formula; space group; case; lab value; theory; remark; result
Am2BaK2O7; I4/mmm; -; -; r2SCAN; -; magnitude of the Am spin magnetic moment with spin-orbit coupling 3.57 Bohr magnetons
CuGeF6; P-1; -; -; r2SCAN; -; "elastic stiffness C44 40.3 GPa; elastic stiffness C55 41.5 GPa; elastic stiffness C66 31.0 GPa; elastic stiffness C14 18.6 GPa; elastic stiffness C15 -3.4 GPa; elastic stiffness C16 5.7 GPa"
Bi12GeO20; I23; -; C44 = 25.5 GPa (single crystal, 300 K); r2SCAN0; -; "C33 137 GPa; C44 23.7 GPa; C66 23.7 GPa"
C14H28Co3N6O20P4; P-1; -; -; HSE06; -; calculated smallest valence-to-conduction band separation at the same k-point 4.41 eV
LuYO3; P63/mmc; -; -; r2SCAN; -; E_f -3.79 eV atom⁻¹
SnSr2SbSe5; Cmc2_1; -; -; r2SCAN+rVV10; -; N(E_F) including spin-orbit coupling 0.18 per eV per atom
AlIrCoTi; Pmmm; on the lattice of TiCoNiAl; -; HSE06; -; "D(E) averaged from about 0.2 eV below to about 0.2 eV above E_F 0.191 states/eV per atom; electron spin polarization in an energy window around E_F 84.88 %; max. atomic spin moment m_s 1.467 Bohr magnetons"
SnAl2O4; Ama2; p-type carriers; -; r2SCAN + SOC; -; "(PF/τ)_max (300 K) 15 ×10¹⁰ W/(m K² s); (PF/τ)_max (600 K) 25 ×10¹⁰ W/(m K² s); (PF/τ)_max (900 K) 28 ×10¹⁰ W/(m K² s)"
Cd4ZnTe5; R3m; electrons; -; HSE06 + SOC; -; "thermopower S with 1e+18 carriers/cm³ at 900 K -358 μV K⁻¹; thermopower S with 1e+19 carriers/cm³ at 900 K -176 μV K⁻¹; thermopower S with 1e+20 carriers/cm³ at 900 K -58 μV K⁻¹"
Ir3La6O; Cmc2_1; -; -; r2SCAN; -; r2SCAN electron-phonon resistivity at 300 K in the lowest-resistivity direction 209.01 μΩ-cm
ilmenite-type SnCaO3; -; -; SnCaO3 (Pnma): shear modulus = 88 GPa (powder, ultrasonic interferometry); PBEsol; -; "Voigt–Reuss–Hill shear modulus 57.67 GPa; aggregate Young's modulus Y (VRH) 151.0 GPa; C11 241.0 GPa; C12 123.1 GPa; C13 78.93 GPa"
Zn5Te4Se; P3m1; -; -; r2SCAN + SOC; The undoped crystal's own electrons and holes change the coefficient by 10 μV/K or more up to 10¹⁸ per cm³ at 900 K, and the second set's often at heavier doping and lower temperature too. Those values hang on the gap, and on giving electrons and holes the same relaxation time. r2SCAN usually makes a gap too narrow. HSE06 gives these bands a gap of 1.22 eV; "electrical conductivity per relaxation time σ/τ of the undoped material at 600 K 0.00091 ×10¹⁸ per Ω m s; electrical conductivity per relaxation time σ/τ of the undoped material at 900 K 0.020 ×10¹⁸ per Ω m s"
ScMgAg; I4mm; -; -; r2SCAN; -; density of electronic states at ε_F 0.68 per eV per atom
ZrPbSi2O7; C2; on the lattice of CaZrSi2O7; -; GW (G0W0@HSE06); -; calculated E_g^dir 5.998 eV
(100) Ga2Pd2La surface; P4/nmm; -; -; r2SCAN; -; surface energy per unit area 1.16 J/m2
Li3TaO4; P2/c; neutral Li vacancy, site 2e at 0 0.11 0.25, Li-rich; -; r2SCAN; -; formation energy before relaxation 5.69 eV
FeCuF6; R-3; at 600 K; -; r2SCAN+U; -; "median phonon mean free path for heat conduction 7.6 nm; median heat-carrier speed 3.1 km/s; κ-weighted median phonon relaxation time 2.4 ps"
MoSAt; F-43m; -; -; r2SCAN+rVV10; -; "average QTAIM charge of Mo 1.04 e; average QTAIM charge of S -0.75 e; average QTAIM charge of At -0.29 e"
InAuZr2; I4/mmm; -; -; r2SCAN; -; "number of 5p electrons per indium atom in filled states 2.5; centroid of the occupied In 5p PDOS (E_F = 0) -2.62 eV"
CuSrF4; I4_1/a; -; -; optB88-vdW; doubtful: it includes the strain energy of another functional's geometry; E_f -2.96 eV atom⁻¹
U3CuO10; P-1; -; -; r2SCAN; -; "elastic stiffness C24 21.2 GPa; elastic stiffness C25 16.2 GPa; elastic stiffness C26 -46.1 GPa; elastic stiffness C34 22.2 GPa; elastic stiffness C35 47.7 GPa; elastic stiffness C36 -38.7 GPa"
MnMg3Te4; P-3m1; temperature: 300, grain: 50; -; r2SCAN; -; "four-phonon contribution to the total scattering rate of heat-carrying phonons at 300 K (BTE, r2SCAN) 10.5 %; r2SCAN BTE mean free path Λ_50 at 50% thermal conductivity accumulation at 300 K 8.7 nm; proportion of κ_lat remaining with grain-boundary scattering in 50 nm grains at 300 K (r²SCAN meta-GGA) 75.8 %"
Zn4PdBa2Si3; P-4m2; -; -; r2SCAN; -; density of electronic states at ε_F 0.24 per eV per atom
NiSb/Ga2AsSb(001) stack; -; -; -; r2SCAN; -; interface energy per unit area 0.73 J/m2
In2P2S6; Pc; -; -; r2SCAN+rVV10; -; "hull distance 135 meV atom⁻¹; cohesive energy 3.49 eV atom⁻¹; density 3.36 g/cm³"
(010) PbBa2O4 surface; Cmce; slab: large; -; the study of adsorption in HSE06+D4 (starting from r2SCAN's structures); -; E_ads of CO (HSE06+D4) -0.88 eV
CdMgSrBr6; P-31c; -; -; r2SCAN+rVV10; -; "effective mass of conduction electrons within the a–b plane 0.39 m_e; c-axis electron effective mass 0.45 m_e"
rhombohedral perovskite AlBiO3; -; -; -; MACE-MPA-0+D3(BJ) (machine-learned potential); -; average volume per atom 11.3 Å³/atom
PtIrTiMg; I-4m2; -; -; PBEsol; -; average volume per atom 14.8 Å³/atom
Tm2ReB6; Pbam; -; -; r2SCAN; -; "Drude plasma frequency 2.39 eV; root mean square (RMS) electron velocity on the Fermi surface 3.58 ×10⁵ m/s; product of resistivity and mean free path 33.7 ×10⁻¹⁶ Ω m²; ω_p,min 1.32 eV; largest principal plasma frequency 3.46 eV; ρλ along the most favorable axis 16.2 ×10⁻¹⁶ Ω m²"
IrTiMg2K4O6F6; I4/mmm; -; -; r2SCAN+rVV10; -; E_f -2.78 eV atom⁻¹
cubic SrS(100)/hexagonal CdSe(10-10) heterointerface; -; -; -; r2SCAN+rVV10 with HSE06 band edges; -; "valence band offset of SrS with respect to CdSe -0.776 eV; conduction band offset of SrS with respect to CdSe 1.18 eV"